crystal	symmetry	case	theory	remark	result	measured
Ba3Au3Zn8	C2/m	-	r²SCAN	-	E_hull 83 meV per atom; crystal binding energy relative to isolated atoms 2.37 eV per atom; DOS at the Fermi level 0.36 per eV per atom; unrenormalized Sommerfeld coefficient γ0 11.8 mJ/(mol K²); calculated density 7.91 g cm⁻³; SOC-corrected formation energy -0.370 eV per atom	-
MgCuAu3	C2/c	-	r²SCAN	-	E_hull 41 meV per atom; crystal binding energy relative to isolated atoms 3.46 eV per atom; DOS at the Fermi level 0.27 per eV per atom; unrenormalized Sommerfeld coefficient γ0 3.20 mJ/(mol K²); calculated density 13.92 g cm⁻³; SOC-corrected formation energy -0.293 eV per atom	-
Nb6FeAs2	P-62m	-	r²SCAN	-	E_hull 65 meV per atom; crystal binding energy relative to isolated atoms 5.83 eV per atom; DOS at the Fermi level 0.67 per eV per atom; unrenormalized Sommerfeld coefficient γ0 14.22 mJ/(mol K²); calculated density 8.50 g cm⁻³	-
CaPd5P2	Immm	-	r²SCAN	-	E_hull 47 meV per atom; crystal binding energy relative to isolated atoms 4.39 eV per atom; DOS at the Fermi level 0.61 per eV per atom; unrenormalized Sommerfeld coefficient γ0 11.52 mJ/(mol K²); calculated density 8.01 g cm⁻³	-
trifluoramine (NF3)	P6_3mc	-	a learned potential, harmonic, on a structure that the potential relaxed and DFT didn't	-	MLIP ratio of the top to the bottom of the first phonon gap (1 if gapless) 5.75; zero-point energy from a machine-learned potential 75.3 meV per atom; vibrational entropy at 298 K by a learned potential 130.0 J/(mol K)	-
SnS	P212121	-	r2SCAN+rVV10	-	molar heat capacity at constant volume at 50 K 19.4 J/(mol K); molar heat capacity at constant volume at 100 K 33.6 J/(mol K); molar heat capacity at constant volume at 200 K 44.2 J/(mol K); molar heat capacity at constant volume at 298 K 47.2 J/(mol K); molar heat capacity at constant volume at 600 K 49.2 J/(mol K); molar heat capacity at constant volume at 1000 K 49.6 J/(mol K)	SnS (B29, Pnma): heat capacity 49.3 J/(mol K) (298.15 K)
Sr2Cu3Ga2	C2/m	-	r²SCAN	-	E_hull 94 meV per atom; crystal binding energy relative to isolated atoms 3.21 eV per atom; DOS at the Fermi level 0.50 per eV per atom; unrenormalized Sommerfeld coefficient γ0 8.19 mJ/(mol K²); calculated density 5.71 g cm⁻³	-
LiEuBi	Pnma	-	r2SCAN+rVV10	-	E_hull 0.0 meV per atom; crystal binding energy relative to isolated atoms 3.16 eV per atom; DOS at the Fermi level 0.11 per eV per atom; unrenormalized Sommerfeld coefficient γ0 0.75 mJ/(mol K²); calculated density 7.53 g cm⁻³; SOC-corrected formation energy -0.953 eV per atom	-
Ti6PdPb	Pm-3	-	PET-OMAD-S (machine-learned potential)	-	lowest zone-centre optic mode frequency (negative when imaginary) 102.9 cm⁻¹; average linear thermal expansion coefficient at 300 K 12.50 ppm/K; macroscopic Grüneisen parameter at 300 K 1.944; molar heat capacity at constant pressure and 300 K 192.88 J/(mol K); absolute entropy at 298.15 K 266.88 J/(mol K)	-
Y2NbPt4Ge3	P-4m2	-	r²SCAN	-	E_hull 64 meV per atom; crystal binding energy relative to isolated atoms 5.84 eV per atom; DOS at the Fermi level 0.57 per eV per atom; unrenormalized Sommerfeld coefficient γ0 13.4 mJ/(mol K²); calculated density 11.27 g cm⁻³; SOC-corrected formation energy -0.924 eV per atom	-
Na5Al(PO4)2F2	P-3	-	r²SCAN	-	vib. entropy (50 K) 18 J/(mol K); vib. entropy (100 K) 83 J/(mol K); vib. entropy (200 K) 227 J/(mol K); vib. entropy (298 K) 346 J/(mol K); vib. entropy (600 K) 603 J/(mol K); vib. entropy (1000 K) 817 J/(mol K)	-
ZnNi	R-3m	-	PBEsol+DMFT	-	electronic specific-heat coefficient γ 4.494 mJ/(mol K²)	-
La2CuZn16	R3m	-	r²SCAN	-	E_hull 18 meV per atom; crystal binding energy relative to isolated atoms 2.14 eV per atom; DOS at the Fermi level 0.31 per eV per atom; unrenormalized Sommerfeld coefficient γ0 13.7 mJ/(mol K²); calculated density 7.51 g cm⁻³	-
RhSbS3	Pnma	-	r²SCAN	-	vib. entropy (50 K) 14.0 J/(mol K); vib. entropy (100 K) 42.0 J/(mol K); vib. entropy (200 K) 97.5 J/(mol K); vib. entropy (298 K) 140.0 J/(mol K); vib. entropy (600 K) 222.0 J/(mol K); vib. entropy (1000 K) 284.5 J/(mol K)	-
AuZnBi	R-3m	-	r2SCAN+rVV10	-	E_hull 110 meV per atom; crystal binding energy relative to isolated atoms 2.72 eV per atom; DOS at the Fermi level 0.41 per eV per atom; unrenormalized Sommerfeld coefficient γ0 2.88 mJ/(mol K²); calculated density 11.37 g cm⁻³; SOC-corrected formation energy -0.053 eV per atom	-
Mn2MoGe	I4/mmm	-	r²SCAN	-	E_hull 109 meV per atom; crystal binding energy relative to isolated atoms 4.04 eV per atom; DOS at the Fermi level 0.51 per eV per atom; unrenormalized Sommerfeld coefficient γ0 4.76 mJ/(mol K²); calculated density 8.11 g cm⁻³	-
amorphous C53Si47 at 2.746 g/cm³	-	-	r2SCAN+rVV10	a learned potential made the glass	phonon entropy Sph (T = 300 K) 1.25 k_B per atom; E_ZPE 101 meV per atom	-
titanium monoaluminide (TiAl)	P-6m2	-	PBEsol	-	absolute entropy at 298.15 K 54.58 J/(mol K)	TiAl (δ): standard entropy 52.3 J/(mol K) (298 K)
SrSnP	P4/nmm	-	r2SCAN+rVV10	-	E_hull 0.0 meV per atom; crystal binding energy relative to isolated atoms 3.88 eV per atom; DOS at the Fermi level 0.27 per eV per atom; unrenormalized Sommerfeld coefficient γ0 1.92 mJ/(mol K²); calculated density 4.65 g cm⁻³; SOC-corrected formation energy -0.891 eV per atom	Sommerfeld coefficient 2.769 mJ/(mol K²) (by heat capacity, on a single crystal)
HfCoRhSn	F-43m	-	r²SCAN	-	E_hull 4 meV per atom; crystal binding energy relative to isolated atoms 5.57 eV per atom; DOS at the Fermi level 0.15 per eV per atom; unrenormalized Sommerfeld coefficient γ0 1.44 mJ/(mol K²); calculated density 11.77 g cm⁻³; SOC-corrected formation energy -0.617 eV per atom	-
Sr2Rh3AgSb4	P-4m2	-	r²SCAN	-	E_hull 68 meV per atom; crystal binding energy relative to isolated atoms 3.99 eV per atom; DOS at the Fermi level 0.50 per eV per atom; unrenormalized Sommerfeld coefficient γ0 11.7 mJ/(mol K²); calculated density 7.81 g cm⁻³; SOC-corrected formation energy -0.689 eV per atom	-
HfTiMoAu	P4mm	-	r²SCAN	-	E_hull 12 meV per atom; crystal binding energy relative to isolated atoms 5.39 eV per atom; DOS at the Fermi level 0.75 per eV per atom; unrenormalized Sommerfeld coefficient γ0 7.04 mJ/(mol K²); calculated density 12.31 g cm⁻³; SOC-corrected formation energy -0.386 eV per atom	-
D022 VPd3	I4/mmm	[100]–[001] shear strain: +1.5%	PBEsol+DMFT	-	electronic specific-heat coefficient γ 15.868 mJ/(mol K²)	-
Ba2MgH6	P-3m1	-	PBEsol	-	absolute entropy at 298.15 K 136.35 J/(mol K)	-
Mg3Zr	P4/mmm	-	r²SCAN	-	E_hull 13 meV per atom; crystal binding energy relative to isolated atoms 2.70 eV per atom; DOS at the Fermi level 0.52 per eV per atom; unrenormalized Sommerfeld coefficient γ0 4.92 mJ/(mol K²); calculated density 3.07 g cm⁻³	-
η-Ti4Fe2O	-	-	r²SCAN	-	E_hull 25 meV per atom; crystal binding energy relative to isolated atoms 5.37 eV per atom; DOS at the Fermi level 0.39 per eV per atom; unrenormalized Sommerfeld coefficient γ0 6.44 mJ/(mol K²); calculated density 5.85 g cm⁻³	-
glassy Te85Sn8S7	-	-	r2SCAN+rVV10	a learned potential made the glass	phonon entropy Sph (T = 300 K) 6.09 k_B per atom; E_ZPE 17.4 meV per atom	-
Ni2PdTiO6	R3	-	r2SCAN+U	-	vib. entropy (50 K) 5 J/(mol K); vib. entropy (100 K) 29 J/(mol K); vib. entropy (200 K) 101 J/(mol K); vib. entropy (298 K) 169 J/(mol K); vib. entropy (600 K) 318 J/(mol K); vib. entropy (1000 K) 439 J/(mol K)	-
SrSbF5	P2_1/c	-	r²SCAN	-	molar heat capacity at constant volume at 50 K 46.2 J/(mol K); molar heat capacity at constant volume at 100 K 91.0 J/(mol K); molar heat capacity at constant volume at 200 K 135.8 J/(mol K); molar heat capacity at constant volume at 298 K 154.0 J/(mol K); molar heat capacity at constant volume at 600 K 168.7 J/(mol K); molar heat capacity at constant volume at 1000 K 172.2 J/(mol K)	-
ScTi2InC	P4/mmm	-	PBEsol+DMFT	-	electronic specific-heat coefficient γ 9.535 mJ/(mol K²)	-
Y2PdZn	P4/mmm	-	PBEsol+DMFT	-	electronic specific-heat coefficient γ 5.180 mJ/(mol K²)	-
B2 CoGa	-	ε_[001] = +3.6%, uniaxial	PBEsol+DMFT	-	electronic specific-heat coefficient γ 4.430 mJ/(mol K²)	-